Within PBEsol+D3(BJ), the Al3 In2 P5(11$\bar{2}$0) surface (space group R3m) (t$_{film}$ = 6.0 Å) is found to have a surface electron affinity χ of 5.04 eV.

Within r²SCAN+rVV10 with HSE06 band edges, a vacancy on the tin sublattice (VSn) in S3 Sn2 Te1 (space group C2/m) (Wyck. 4i, x/a = 0.25, y/b = 0, z/c = 0.5) is found to have a ZPL energy for hole capture by the +1 charge state of 0.60 eV, a relaxation energy E$_{rel}$ (hole capture, initial charge +1) of 0.59 eV, an average phonon energy ⟨ħω⟩ for hole trapping at a defect of charge +1 of 16 meV, a lower limit of the Huang-Rhys parameter for hole capture at q = +1 of 38.1 and a classical energy barrier for hole capture by multiphonon emission at charge +1 of 0.00 eV.

Within r²SCAN+SOC, Ba2 S2 Se2 Ti1 (space group I4/mmm) (remark: The undoped crystal's own electrons and holes change the coefficient by 10 μV/K or more up to 10²⁰ per cm³ at 300 K, up to 10²⁰ at 600 K and up to 10²¹ at 900 K, and the second set's often at heavier doping and lower temperature too. Those values, of which some even have their sign reversed, hang on the overlap, and on giving electrons and holes the same relaxation time. r2SCAN can close a real gap. HSE06 gives these bands a gap of 0.36 eV) is found to have an intrinsic carrier density at room temperature of 1.7e+19 cm^-3, an intrinsic carrier density at 600 K of 4.6e+19 cm^-3 and an intrinsic carrier density at 900 K of 9.4e+19 cm^-3.

Within r2SCAN, Br6 Cu1 Hf1 Li1 (space group R3) is found to have an average high-frequency dielectric constant of 3.832, a directionally averaged long-wavelength refractive index of 1.958 and a linear birefringence (e-ray index minus o-ray index) of -0.221.

the RbTmS$_{2}$(10$\bar{1}$4) [R$\bar{3}$m]/BaSnO$_{3}$(110) [Pm$\bar{3}$m] heterojunction was studied in r²SCAN+rVV10 with HSE06 band edges (remark: 4f levels left out), where its valence band step from BaSnO$_{3}$ to RbTmS$_{2}$ equals 2.29 eV and its conduction band step from BaSnO$_{3}$ to RbTmS$_{2}$ equals 2.89 eV.

Within r²SCAN+U, Ba1 Co1 La1 O4 (space group Cm) is found to have a volume-specific absorption cross-section σ$_{abs}$/V of a small sphere in H₂O (400–700 nm) of 7.8 μm²/μm³ and a volume-specific absorption cross-section σ$_{abs}$/V of a small sphere in H₂O (700–1350 nm) of 15 μm²/μm³.

Within r²SCAN with the coupling to phonons, Ti3NbW2C6 (space group C2/m) is found to have a r2SCAN Sommerfeld coefficient of 18.18 mJ/(mol K²).

Ag4 Al6 Ba1 (space group P$\bar{6}$m2) was studied in r2SCAN, where its C$_{11}$ equals 123 GPa, its C$_{12}$ equals 60.9 GPa, its C$_{13}$ equals 50.9 GPa, its C$_{33}$ equals 126 GPa and its C$_{44}$ equals 43.0 GPa.

Cu4 Ge4 Tb3 (space group Immm) was studied in r2SCAN, where its ΔE$_{f}$ equals -0.70 eV/atom.

Within r2SCAN, the (111) surface of Ag4PbMg13In2Te20 (space group I-4) (remark: may be polar) is found to have an E$_{surf}$ of 0.41 J/m².

Ag on Zn's site in wurtzite ZnO (space group P63mc) was studied in r²SCAN with HSE06 band edges (remark: further charges may be stable), where its ZPL of the conduction-band-to-defect transition (initial charge state 0) equals 1.09 eV, its lattice relaxation energy for electron capture by the 0 charge state equals 0.65 eV, its mean phonon energy E$_{ph}$ for capture of an electron by the 0 charge state equals 57 meV, its Huang–Rhys factor S (lower bound, electron capture, q = 0) equals 11.5 and its classical barrier for nonradiative electron capture in the 0 charge state equals 0.07 eV.

Bi1 Cl1 O2 Pb1 (space group Cmcm) was studied in r2SCAN, where its bulk-to-shear modulus ratio equals 2.20, its longitudinal wave speed c$_{L}$ equals 3.21 km s⁻¹, its transverse sound velocity equals 1.71 km s⁻¹, its average elastic wave velocity v$_{m}$ equals 1.91 km s⁻¹, its Debye temp. equals 210 K and its amorphous limit of the lattice thermal conductivity equals 0.50 W m⁻¹ K⁻¹.

antimonselite (Sb$_{2}$Se$_{3}$) was studied in r2SCAN, where its cell volume per atom equals 29.3 A^3/atom. When it is measured, the volume is 27.09 Å³/atom (diffraction).

Fe2 Pd5 Zn1 (space group Pbam) was studied in r2SCAN, where its DOS at E$_{F}$ equals 0.39 per eV per atom.

Within r²SCAN+SOC, Al1 Ni1 Pt2 (space group P4/mmm) is found to have a MAE density of -5.53 MJ/m³, an anisotropy energy E$_{ani}$ of -1.9 meV per magnetic atom and a spin contribution to the magnetization of 0.18 T.

Within LDA, Br3 Ge1 (space group R$\bar{3}$) is found to have a cell volume per atom of 31.3 A^3/atom.

C6 Cr1 Nb2 Ta3 (space group P3m1) (-1.5% [1$\bar{1}$00] uniaxial strain) was studied in PET-OMat-S (machine-learned potential), where its elastic strain energy equals 2.965 meV atom⁻¹ and its uniaxial stress (tension positive) equals -5.845 GPa.

a-HfO$_{2}$ with a crystalline Al$_{3}$W overlayer, interfacial oxygen 4.5 nm⁻² was studied in r²SCAN with HSE06 band edges (remark: a learned potential made the glass; doubtful), where its hole barrier height equals 4.369 eV.

Within r2SCAN, H1 Lu1 Pb1 (space group P$\bar{6}$m2) is found to have a volume-specific absorption cross-section σ$_{abs}$/V of a small sphere in H₂O (400–700 nm) of 12 μm²/μm³ and a volume-specific absorption cross-section σ$_{abs}$/V of a small sphere in H₂O (700–1350 nm) of 7.6 μm²/μm³.

Ag1 Ca4 Rh2 (space group I4/mmm) was studied in r2SCAN, where its volume-specific absorption cross-section σ$_{abs}$/V of a small sphere in H₂O (400–700 nm) equals 32 μm²/μm³ and its volume-specific absorption cross-section σ$_{abs}$/V of a small sphere in H₂O (700–1350 nm) equals 6.7 μm²/μm³.

Ag(100) [Fm$\bar{3}$m]/ZrO$_{2}$(001) [P4$_{2}$/nmc] was studied in r²SCAN+rVV10 with HSE06 band edges (remark: this method failed a lab check: a barrier's change between two metals on one substrate), where its electron barrier height equals 0.99 eV and its hole barrier height equals 4.70 eV.

Within r2SCAN, YZn2Ge (space group P4/mmm) (+2.4% biaxial strain in the (001) plane, other dimensions held) is found to have a minimum optical phonon frequency ω$_{min}$ at the Γ point (imaginary modes negative) of 32.75 cm-1.

C$_{14}$H$_{12}$BrClN$_{2}$O$_{4}$ (space group P2$_{1}$) was studied in r²SCAN+rVV10, where its m*$_{DOS}$ (electrons) equals 12 mₑ, its effective density of states for electrons at room temperature equals 1.1e+21 cm^-3, its spacing of the two lowest CBs equals 0.00 eV, its m$_{h}$* equals 7.4 mₑ, its m$_{dh}$* equals 11 mₑ and its valence band effective density of states N$_{v}$ at room temperature equals 9.2e+20 cm^-3.

Within MEAM (force field), dhcp Pd is found to have a minimum optical phonon frequency ω$_{min}$ at the Γ point (imaginary modes negative) of 62.03 cm-1.